DFT results

Formula; Space group; System; experiment; Method; Remark; Result
InAlPAs; Pmn21; on the lattice of InGaPAs; -; HSE06@PBE; -; calculated E_gap 1.97 eV
V2WRu; P4/mmm, #123; -; -; DFT (r2SCAN); -; "Drude plasma frequency 4.23 eV; Fermi-surface rms average of vF 4.63 ×10⁵ m/s; ρ0 × λ 14.3 ×10⁻¹⁶ Ω m²; min. plasma freq. 3.96 eV; ωp,max 4.36 eV; product of bulk resistivity and mean free path (ρ0λ) along the optimal axis 14.1 ×10⁻¹⁶ Ω m²"
Ag3PS4; P-43n, #218; -; -; DFT (r2SCAN); -; "NLO coefficient d_powder 13.4 pm/V; maximum SHG coefficient d for parallel pump and harmonic polarizations 18.3 pm/V; refractive index 2.587; Miller's rule coefficient Δ 0.073 pm/V"
non-crystalline Zr0.44Ti0.24Si0.17Y0.15O1.93; -; -; -; r2SCAN with HSE06's shift; a learned potential made the glass; "calculated E_Tauc 4.48 eV; n (λ = 633 nm) 2.072"
Bi4CoAl7O18; P2, #3; -; -; r2SCAN+U; -; "E_above_hull 7 meV per atom; density ρ 6.37 g/cm^3; formation enthalpy with spin-orbit coupling -2.503 eV/atom"
Sc3InN4; Cmmm, #65; -; -; SevenNet-l3i5 (machine-learned potential); -; atomic volume 12.0 A^3/atom
La2S3; P-3m1, #164; -; "La2S3 (phase not stated): refractive index = 2.85 (at 589 nm); La2S3 (γ, Th3P4-defect structure, I-43d): electronic permittivity = 7"; DFT (PBEsol); -; "lowest optical-branch frequency at the BZ center (negative for an imaginary mode) 79.97 1/cm; mean clamped-ion dielectric constant 7.326; polarization-averaged long-wavelength refractive index 2.707; birefringence (ne − no) -0.021"
Cs2MnVSe4; Fddd, #70; -; -; r2SCAN+rVV10; -; "E_above_hull 21 meV per atom; cohesion energy 3.81 eV/atom; density ρ 4.32 g/cm^3"
RuIr3; I4/mmm, #139; -; -; PBEsol+DMFT; -; "maximum dynamically screened moment of a d shell in the paramagnetic state 0.116 μ_B; maximum instantaneous local moment of a d shell 1.563 μ_B; m*/m_band 1.060"
cubic ScS(100)/cubic ZnS(100), coincidence cell 2; -; -; -; r2SCAN+rVV10 with HSE06 band edges; this method failed a lab check: a barrier's change between two metals on one substrate; "Schottky barrier height for electrons 0.537 eV; Schottky barrier height for holes 2.87 eV"
Nb2Co2In; Cmmm, #65; -; -; DFT (r2SCAN); -; formation energy from the elements -0.05 eV/atom
Sr5Sn2Bi2; Cmce; -; -; r2SCAN+rVV10; -; "tin electric field gradient (Vzz) 3.97 ×10²¹ V/m²; Sn-site field-gradient asymmetry parameter 0.40; bismuth electric field gradient (Vzz) -8.70 ×10²¹ V/m²; Bi-site field-gradient asymmetry parameter 0.52; Bi quadrupolar coupling constant CQ (absolute value) 88.7 MHz; highest zero-field quadrupole resonance frequency of the Bi nuclei 14.5 MHz"
monolayer InOCl stacked on monolayer HfSe3; -; -; -; r2SCAN+rVV10 with HSE06 band edges; this method failed a lab check: barrier for holes; Ev(HfSe3) - Ev(InOCl) 3.04 eV
Ni13RuO14; R-3, #148; -; -; r2SCAN+U; -; "density ρ 6.97 g/cm^3; energy relative to competing phases 79 meV per atom"
hexagonal WC(10-10) covered by orthorhombic IrSi(011); -; -; -; r2SCAN+rVV10; -; "separation work 3.01 J m⁻²; closest atomic contact across the interface 1.83 Å; contact potential difference Φ(IrSi) − Φ(WC) -0.633 eV"
Ti3Se4; P6_3/m, #176; -; Ti3Se4 (C2/m): band gap = 0 eV (metallic, no gap); hybrid DFT (HSE06); -; calculated E_gap 0.00 eV